Simulation summary

FeCo3B2 (iron cobalt boride) [Fmm2] by PBEsol+DMFT → coefficient of the T-linear term in the electronic heat capacity 87.90 mJ/(mol K²)
Chevrel-phase Mo3S4 by r²SCAN → ΔSC 3.0 meV, spread in the pairing gap Δ 18 %, λL 180 nm, coherence length 5.6 nm, electronic heat capacity coefficient renormalised by electron-phonon coupling 23 mJ/(K² mol of formula units), electronic density of states N(EF) for both spin directions 0.61 per eV per atom; vs observed: Sommerfeld coefficient 28 mJ/(mol K²) for Mo6S8 (Chevrel, heat capacity)
Y3Ag4Ge4 [Immm] by r2SCAN+rVV10, harmonic, at constant volume → Cv (r2SCAN, harmonic, T = 298 K) 264 J/(mol K)
NiHf2S4 (nickel hafnium sulfide) [C2/m] by r²SCAN → formation energy relative to the convex hull 106 meV/atom, cohesive energy (E_coh) 5.61 eV/atom, DOS at EF 0.20 per eV per atom, unrenormalized Sommerfeld coefficient γ0 3.36 mJ/(mol K²), density ρ 7.16 g cm⁻³, formation energy E_f calculated with spin–orbit coupling (SOC) -1.437 eV/atom
Sm4Pd10In21 intermetallic [C2/m] by r²SCAN → formation energy relative to the convex hull 0.0 meV/atom, DOS at EF 0.31 per eV per atom, unrenormalized Sommerfeld coefficient γ0 25.6 mJ/(mol K²), density ρ 9.13 g cm⁻³
RbMg(SO4)2 [P-3] by r²SCAN → formation energy relative to the convex hull 71 meV/atom, cohesive energy (E_coh) 4.42 eV/atom, DOS at EF 0.68 per eV per atom, unrenormalized Sommerfeld coefficient γ0 19.2 mJ/(mol K²), density ρ 2.81 g cm⁻³
Ca3SbP [Pmmn] by r2SCAN+rVV10 → Cv (T = 50 K) 38.5 J/(mol K), Cv (T = 100 K) 80.5 J/(mol K), Cv (T = 200 K) 110.0 J/(mol K), Cv (T = 298 K) 117.5 J/(mol K), Cv (T = 600 K) 123.0 J/(mol K), Cv (T = 1000 K) 124.0 J/(mol K)
CaMoO4 (calcium molybdate) [I41/amd] by GGA-PBEsol → isotropically averaged linear thermal expansion coefficient (TEC) at 300 K 7.933 10⁻⁶/K, Gruneisen gamma at 300 K 0.863, heat capacity Cp at 300 K 115.32 J/(mol K), standard entropy at 298.15 K 136.08 J/(mol K); vs observed: CaMoO4 (I41/a): Grüneisen parameter 0.884 (293 K, Hill average from single-crystal elastic constants), heat capacity 114.3 J/(mol K) (298.15 K, low-temperature calorimetry), standard entropy 122.6 J/(mol K) (298.15 K, evaluated compilation); CaMoO4 (scheelite, I41/a): linear thermal expansion coefficient 15.9 10⁻⁶/K (polycrystal, 298 to 1123 K, dilatometry)
Li2Pd5Sn intermetallic [I4/mmm] by r²SCAN → formation energy relative to the convex hull 25 meV/atom, cohesive energy (E_coh) 3.84 eV/atom, DOS at EF 0.32 per eV per atom, unrenormalized Sommerfeld coefficient γ0 6.08 mJ/(mol K²), density ρ 9.18 g cm⁻³, formation energy E_f calculated with spin–orbit coupling (SOC) -0.468 eV/atom
Al5WCo4 intermetallic [P4/mmm] by PBEsol+DMFT → coefficient of the T-linear term in the electronic heat capacity 20.35 mJ/(mol K²)
SrAg2Zn5 [Immm] by r²SCAN → formation energy relative to the convex hull 113 meV/atom, cohesive energy (E_coh) 1.97 eV/atom, DOS at EF 0.42 per eV per atom, unrenormalized Sommerfeld coefficient γ0 7.84 mJ/(mol K²), density ρ 6.81 g cm⁻³
NbTiMo4 intermetallic [Cmmm] by PBEsol+DMFT → coefficient of the T-linear term in the electronic heat capacity 8.904 mJ/(mol K²)